First-principles data

Formula	Space group	System	Method	Volume [Å³ per atom]	expt.
matlockite-type BaFCl	-	pressurized to 3 GPa	PET-OMAD-S (machine-learned potential)	21.4	BaFCl (P4/nmm) at ambient pressure: volume = 23.25 Å³/atom (diffraction)
Ba2PdAu	Pmmn	-	r2SCAN meta-GGA	32.3	-
ZrScCo4Si4	Cmmm	-	PET-OMAD-S (machine-learned potential)	13.2	-
MgIn2S4	Fd-3m	-	PET-MAD-S 1.6 (machine-learned potential)	22.5	volume = 21.80 Å³/atom (diffraction)